DFT results

r2SCAN+D3(BJ) gives LiGaO2 (I-42d) a frequency of the lowest Γ-point optical mode (negative values denote imaginary frequencies) of 211.1 cm-1, an average high-frequency dielectric constant of 3.133, a long-wavelength index of refraction (isotropic average) of 1.770 and an optical birefringence (extraordinary minus ordinary) of 0.044. When LiGaO2 (Pna21) is measured, the electronic permittivity is 3.027 (along a, ellipsometry) and the refractive index is 1.7343 (single crystal, at 600 nm, least principal value).

hybrid DFT (HSE06) predicts that InTiCl6 (R-3) has an elastic modulus C33 of 54.32 GPa, an elastic modulus C44 of 24.32 GPa, a Poisson's ratio from the Hill-averaged bulk and shear moduli of 0.164, an aggregate compressional wave velocity VP of 3.764 km/s, an isotropic aggregate VS of 2.385 km/s and a ΘD (elastic) of 268.8 K.

hybrid DFT (HSE06) gives Na2FePdO4 (P2/m) a computed direct band gap of 1.10 eV.

r2SCAN+U predicts that Cu2Fe3NbP6O24 (P1) has a computed direct band gap of 1.45 eV.

DFT (r2SCAN) predicts that a Mn3Ge2(01-12) slab (R-3m) has a work function Φ of 4.30 eV.

DFT (r2SCAN) predicts that Ca6N3Br2F (P-3m1) has a N 2p electron count per atom (filled states) of 4.9, a DOS-weighted average of E − E_VBM over occupied N 2p states of -0.40 eV, a Br 4p electron count per atom (filled states) of 5.7, a DOS-weighted average of E − E_VBM over occupied Br 4p states of -3.90 eV, a F 2p electron count per atom (filled states) of 5.8 and a DOS-weighted average of E − E_VBM over occupied F 2p states of -5.98 eV.

hybrid DFT (HSE06) predicts that NaCuS2O8 (C2/m) has a computed band gap Eg of 1.74 eV.

DFT (r2SCAN) predicts that SnZn3Ba2 (Fmmm) has a Sn 5p electron count per atom (filled states) of 4.3 and an occupied Sn 5p band centre relative to EF of -1.66 eV.